DFT results

When trigonal AgAu3 [P-3m1] is calculated with PBE+D3(BJ), the V/N is 17.1 A^3/atom. We ran DFT-HSE06 on orthorhombic NaGdSiS4 [Pnma] and found that its V/N is 24.4 A^3/atom. When kotulskite (PdTe) [P63/mmc] (-0.75% biaxial strain in the (0001) plane) is calculated with DFT-PBEsol, the V/N is 20.9 A^3/atom. Experiment gives unstrained PdTe (P63/mmc) a volume of 21.17 Å³/atom (diffraction). We ran PET-OMAD-S (machine-learned potential) on rutile-type magnesium dihydride (-0.5% uniaxial strain along [110]) and found that its V/N is 10.0 A^3/atom. When unstrained MgH2 (P42/mnm) is measured, the volume is 10.27 Å³/atom (diffraction).